DFT results

rVV10 gives rhombohedral HfSeHBr (space group R3m) a volume of 19.3 Å³ per atom.

hybrid DFT (HSE06) gives cubic Zn₂NiHf (space group F4̄3m) a volume of 14.7 Å³ per atom.

DFT (r2SCAN) predicts that CaPdGaGe2 (space group I4mm) has a volume of 19.8 Å³ per atom.

In experiments on TaB2 (P6/mmm), the volume is 8.90 Å³/atom (diffraction). DFT (r2SCAN) gives TaB2 (space group I41/amd) a volume of 9.1 Å³ per atom.

r2SCAN+U predicts that trigonal NiRbSbF₆ (space group P3) has a volume of 17.1 Å³ per atom.

DFT (r2SCAN) predicts that monoclinic In₁₅PtIr₃₂B₃₂ (space group C2/m) has a volume of 12.6 Å³ per atom.

PET-OMat-S+D3(BJ) (machine-learned potential) predicts that C17Fe5PtO16 (space group P-1) has a volume of 15.0 Å³ per atom.

PET-OMAD-S (machine-learned potential) gives tetragonal B₂AsSb (space group P4̄m2) a volume of 15.6 Å³ per atom.

r2SCAN+rVV10 predicts that rhombohedral ZnY₈Te₄Se₃ (space group R3̄m) has a volume of 26.6 Å³ per atom.

When CuAsSe (Pbcn) is measured, the volume is 21.29 Å³/atom (diffraction). hybrid DFT (HSE06) gives CuAsSe (space group P-3m1) a volume of 21.7 Å³ per atom.

DFT (r2SCAN) gives orthorhombic BiCu₂YO₂Se₂ (space group Cmm2) (at 15 GPa) a volume of 14.8 Å³ per atom.

DFT-PBEsol gives triclinic Sc₂MgSe₂Te₂ (space group P1) a volume of 31.8 Å³ per atom.

DFT (r2SCAN) gives Na2MnNpSe4 (space group P2/m) a volume of 24.4 Å³ per atom.

In experiments on unstrained Al2Se3 (Cc), the volume is 24.63 Å³/atom (diffraction). HISS predicts that Al2Se3 (space group Cc) (-1% biaxial strain in the (001) plane) has a volume of 24.6 Å³ per atom.

mBEEF predicts that hexagonal Mg₅Sr (space group P6/mmm) has a volume of 27.9 Å³ per atom.

Experiment gives Be4Si2O7(OH)2 (Cmc21) a volume of 8.94 Å³/atom (diffraction). DFT (r2SCAN) predicts that Be4Si2O7(OH)2 (space group Cmc21) has a volume of 8.9 Å³ per atom.

DFT (r2SCAN) predicts that PdIn (space group Pm-3m) has a volume of 17.4 Å³ per atom.

r2SCAN+SOC predicts that monoclinic Sc₅YC₂ (space group C2/m) has a volume of 20.5 Å³ per atom.

DFT (r2SCAN) gives monoclinic Hg₃PClI₂ (space group Pm) a volume of 32.4 Å³ per atom.

DFT (r2SCAN) gives monoclinic Cs₂GeS₃ (space group C2/m) a volume of 34.8 Å³ per atom.

DFT-PBEsol gives tetragonal AlZnTi₂ (space group I4/mmm) a volume of 15.2 Å³ per atom.

hybrid DFT (HSE06) gives monoclinic NbHfNa₃Si₃O₁₂ (space group Cc) a volume of 13.3 Å³ per atom.

r2SCAN+U predicts that triclinic NiMn₃Sn₂P₆O₂₄ (space group P1) has a volume of 12.2 Å³ per atom.

Experimentally, MnF2 (P42/mnm) has a volume of 13.11 Å³/atom (diffraction). PBEsol, at 300 K with vibrations, on the crystal relaxed again in that gives rutile-type manganese(II) fluoride a volume of 13.0 Å³ per atom.